Calculated properties

formula & symmetry & system & functional & remark & result & experiment \\
\hline
TaSi2 on Ga2AsSb(001) & - & - & r2SCAN with HSE06 band edges & this method failed a lab check: a barrier's change between two contacts on one III–V crystal; this method failed a lab check: a barrier's change between two nitrides or other such compounds on Si or Ge & electron injection barrier 0.0633 eV; hole injection barrier 0.348 eV & - \\
AgCr2F7 & Imma & - & r2SCAN & - & E$_{form}$ -2.71 eV per atom & - \\
LiAgTcBr$_{6}$ & P$\bar{3}$1c & - & r2SCAN+rVV10 shifted to the HSE06 gap & - & calculated energy difference ΔE (absorption onset minus band gap) 0.18 eV; absorption threshold for vertical transitions at α = 10 μm⁻¹ 2.46 eV; direct-transition absorption coefficient α(589 nm) 0.00 per μm; ideal solar cell efficiency η (thickness L = 0.5 μm, direct absorption) 15.4 % & - \\
Y3SnC & Pm-3m & - & PBEsol & - & volumetric mass density 5.848 g cm⁻³; average distance from each atom to its closest neighbor 2.616 Å; cell length a 4.833 Å; average of the 12 shortest interatomic distances from the Sn site 3.417 Å & - \\
C$_{5}$H$_{4}$ClN$_{2}$O$_{2}$Rh & P2$_{1}$/c & - & r2SCAN+rVV10 & - & energy above the convex hull 238 meV per atom; cohesive energy (E$_{coh}$) 5.01 eV per atom; volumetric mass density 2.29 g cm⁻³ & - \\
LaAu4 & I4/mmm & - & r2SCAN & - & ε$_{1}$ at 633 nm -13; imaginary part of the dielectric function at 633 nm 16 & - \\
Zr3Ta4 & I4/mmm & - & r2SCAN & - & spectral width of the indefinite-permittivity range 0.00 eV; average interband ε₂ between 800 and 2500 nm 50 & - \\
MgIn$_{2}$Sn & P4mm & - & r2SCAN & - & CIELAB lightness L* 95; CIELAB a* 0.00; color parameter b* 0.00; C* (CIELAB color) 0.00 & - \\
LaMo$_{6}$Se$_{4}$S$_{4}$ (010) surface & P1 & a half-occupied layer of La termination above Se & r2SCAN & - & electron work function 3.78 eV & - \\
Fe$_{2}$Ga$_{2}$O$_{5}$ & P$\bar{3}$m1 & ferromagnetic (11$\bar{2}$0) planes stacked antiferromagnetically & rVV10 & - & electronic density of states near the Fermi level (within about 0.4 eV) 0.396 states/eV per atom; largest local spin magnetic moment μ$_{spin}$ 3.474 μ_B; ΔE relative to the FM-initialized calculation 75.99 meV per Fe atom & - \\
rhombohedral GeSb$_{2}$Te$_{4}$ (0001) on top of rhombohedral Bi$_{2}$Se$_{3}$ (0001) & - & - & r2SCAN+rVV10 & - & work of separation per unit area 0.32 J/m²; minimum interfacial distance 3.77 Å & - \\
BiZrGe$_{2}$O$_{8}$ & I$\bar{4}$m2 & - & r2SCAN & - & dip position in the reflection spectrum 440 nm; reflectivity at the dip wavelength 10 % & - \\
Mn$_{4}$Pd$_{5}$Pt$_{4}$ & I4/m & - & r2SCAN & - & Fermi-level DOS including spin-orbit effects 0.62 per eV per atom & - \\
monoclinic Ba$_{2}$ZnO$_{3}$ (001) on top of half-Heusler VFeSb (100) & - & - & r2SCAN+rVV10 & - & work of separation per unit area 1.60 J/m²; minimum interfacial distance 1.78 Å; interfacial dipole shift -1.88 eV & - \\
La$_{2}$Be$_{2}$GeO$_{7}$ & P$\bar{4}$2$_{1}$m & - & r2SCAN & - & powder SHG coefficient 0.37 pm/V; maximum second-order NLO coefficient d for co-polarized fundamental and SH waves 0.50 pm/V; Miller δ 0.020 pm/V & - \\
BiVO(PO$_{4}$) & P$\bar{1}$ & - & r2SCAN+U & - & incompressibility 80 GPa & - \\
TaNbIrPd & Pmmm & - & r2SCAN & - & ω$_{p}$ 6.56 eV; rms electron group velocity at E$_{F}$ 6.11 ×10⁵ m/s; electrical resistivity times electron MFP 7.47 ×10⁻¹⁶ Ω m²; plasma frequency along the direction where it is lowest 6.36 eV; max. plasma freq. 6.83 eV; resistivity scaling figure of merit ρλ for the best axis 7.26 ×10⁻¹⁶ Ω m² & - \\
BaFeO3 & Cmcm & - & r2SCAN+U & - & ⟨μ$_{spin}$(Fe)⟩ including induced moments 2 μ_B & - \\
TeO$_{2}$ & C2/c & sheared by +4.5% between the [100] and [010] axes & PET-MAD-S 1.6+D3(BJ) (machine-learned potential) & - & elastic strain energy 1.517 meV per atom; shear stress 0.730 GPa & - \\
SiS$_{2}$ & I4/mcm & cell parameters taken from SiSe$_{2}$ & rev-vdW-DF2 & - & effective mass of electrons 0.67 m_e & - \\
hcp Ar & P63/mmc & - & MS0 & - & calculated bandgap 9.46 eV & Ar (solid): band gap 14.2 eV (between occupied and unoccupied single-particle bands) \\
GaN & R3m & - & GFN1-xTB (tight binding) & - & average volume per atom 12.9 Å³ per atom & GaN (P63mc): volume 11.52 Å³/atom (diffraction) \\
GaIrS (011) surface & Pmn2$_{1}$ & a half-occupied layer of Ga termination above S and Ir, from the bulk band edges & HSE06 & - & surface EA 4.63 eV & - \\
C27H22N2O & P-1 & at 1 GPa & HSE06+D3(BJ) & - & calculated smallest direct gap 2.671 eV; hole conductivity effective mass (directional harmonic mean) 2.140 m_e & - \\